First-principles data

When La2Pd6Sb in No. 12 is calculated with r²SCAN, the interband ε2 (3 eV) is 13 and the interband ε2 (5 eV) is 9.2. We ran HSE06+SOC on free carriers (electrons) in sodium chromate(VI) in No. 63 and found that its highest power factor over relaxation time (300 K) is 13 ×10¹⁰ W/(m K² s), its highest power factor over relaxation time (600 K) is 21 ×10¹⁰ W/(m K² s) and its highest power factor over relaxation time (900 K) is 21 ×10¹⁰ W/(m K² s). We ran r²SCAN on 15R-ZnS in R3m and found that its lattice thermal conductivity along a at 300 K by the Boltzmann equation in r2SCAN is 32.51 W/(m K), its lattice thermal conductivity along b at 300 K by the Boltzmann equation in r2SCAN is 32.51 W/(m K), its lattice thermal conductivity along c at 300 K by the Boltzmann equation in r2SCAN is 32.77 W/(m K), its free path beyond which half of the heat is carried at 300 K by the Boltzmann equation in r2SCAN is 319.7 nm, its mean lattice thermal conductivity with one isotope of each element at 300 K by the Boltzmann equation in r2SCAN is 35.81 W/(m K) and its share of the heat-carrying phonons' scattering that is by four-phonon collisions at 300 K by the Boltzmann equation in r2SCAN is 21.4 %. As measured, ZnS (F-43m) has a thermal conductivity of 27 W/(m K) (m-ZnS grade). As measured, ZnS (wurtzite, P63mc) has a thermal conductivity of 27 W/(m K) (in the basal plane). We ran r2SCAN shifted to the HSE06 gap on strontium hafnium oxide in No. 148 and found that its refractive index at 589 nm (across c) is 1.92 and its refractive index at 589 nm (along c) is 1.88. We ran r²SCAN on ScZrFeNi in No. 216 and found that its electrons per atom (filled shells, Ni 3d) is 8.8 and its band centre from the Fermi level (filled shells, Ni 3d) is -2.52 eV. When hole-type charge carriers in double perovskite Ba2ScTaO6 is calculated with r2SCAN+SOC, the Seebeck coefficient at 900 K (doping 1e+18 per cm³) is 855 μV/K, the Seebeck coefficient at 900 K (doping 1e+19 per cm³) is 656 μV/K, the Seebeck coefficient at 900 K (doping 1e+20 per cm³) is 458 μV/K and the Seebeck coefficient at 900 K (doping 1e+21 per cm³) is 260 μV/K. We ran r²SCAN on WPdPt2 in No. 123 and found that its unscreened plasma energy of free electrons is 7.01 eV, its least unscreened plasma energy over polarisations is 5.30 eV, its plasmonic quality −ε1/ε2 at 633 nm is 0.15, its sunlight absorbed by an opaque piece is 30 %, its daylight through a 10 nm film is 14 % and its width of hyperbolic range is 0.00 eV. When CaV2O4 in P1 is calculated with r2SCAN+U shifted to the HSE06 gap, the theoretical onset above band gap is 0.41 eV, the onset of direct absorption at 10 per μm is 3.51 eV, the direct absorption at 589 nm is 0.00 per μm and the efficiency of an ideal solar cell 0.5 μm thick by direct absorption is 12.1 %. We ran r²SCAN on La3Zn4Sn4 in No. 12 and found that its wavelength (dip in reflectance) is 520 nm and its reflectance (dip in reflectance) is 51 %. We ran r²SCAN on CdIn2GeN4 in No. 31 (temperature: 300) and found that its lattice thermal conductivity along c at 300 K by the Boltzmann equation in r2SCAN is 31.96 W/(m K). When YZr2Zn3 in No. 123 is calculated with r²SCAN, the interband ε2 (3 eV) is 13 and the interband ε2 (5 eV) is 6.5. We ran r2SCAN+U on LiMnF4 in P21/c and found that its electrons per atom (filled shells, Mn 3d) is 4.7, its band centre from the valence band top (filled shells, Mn 3d) is -3.70 eV, its electrons per atom (filled shells, F 2p) is 5.7 and its band centre from the valence band top (filled shells, F 2p) is -3.81 eV. We ran HSE06 on Cu2GeTeS2 in No. 9 and found that its theoretical least direct gap is 0.51 eV. We ran r²SCAN on perovskite-type CeRh3B and found that its energy of formation is -0.80 eV per atom. When ZnSnSb2 in I-42d (at 600 K) is calculated with r2SCAN+rVV10, the frequency below which heat is carried (50%) is 33 cm-1 and the frequency below which heat is carried (90%) is 78 cm-1. We ran HSE06 on a P substitutional on La (PLa) in amorphous La2O3 (remark: this method failed its lab check; a learned potential made the glass; the carrier often lies away from the defect) and found that its standard deviation over sites of the transition level above valence band (+2/+1) is 0.04 eV, its standard deviation over sites of the transition level above valence band (+1/0) is 0.29 eV and its standard deviation over sites of the transition level above valence band (0/-1) is 0.35 eV. We ran r²SCAN on a (0 0 1)-oriented surface of ordered Hf0.875Zr0.125O2 in No. 2 (terminated by 2 O over HfZr, from the bulk band edges) and found that its surface electron affinity is 2.38 eV. When Rh2InSn in No. 139 is calculated with r²SCAN, the bulk modulus is 165 GPa. We ran r2SCAN+rVV10 on CsH4I3 in C2/m and found that its electrons per atom (filled shells, Cs 5p) is 6.0, its band centre from the valence band top (filled shells, Cs 5p) is -7.57 eV, its electrons per atom (filled shells, H 1s) is 1.0, its band centre from the valence band top (filled shells, H 1s) is -4.99 eV, its electrons per atom (filled shells, I 5p) is 5.2 and its band centre from the valence band top (filled shells, I 5p) is -1.43 eV. We ran r2SCAN+rVV10 on BaGe2P2 in No. 105 and found that its volume is 24.6 Å³ per atom. Measurements on it find a volume of 24.66 Å³/atom (diffraction). We ran r2SCAN+rVV10 on Sr2MnGaSe5 in No. 36 and found that its site moments (Mn) is 3.97 μB. When a neutral O vacancy defect (VO) (site 2 of 2) in CuP2O4H4 in No. 14 (44-atom supercell) is calculated with PBEsol+DMFT, the largest lasting moment of a d shell in the paramagnet is 0.905 μB and the largest instantaneous moment of a d shell is 0.961 μB. When a (0001)-oriented surface of LaSb5O12 in No. 166 (terminated by half a layer of La over Sb) is calculated with r²SCAN, the surface energy is 1.49 J/m². When SrScRuO6 in No. 149 (temp. 300 K) is calculated with r²SCAN, the median free path (heat carriers) is 13 nm, the median speed (heat carriers) is 2.5 km/s and the median lifetime (heat carriers) is 4.6 ps.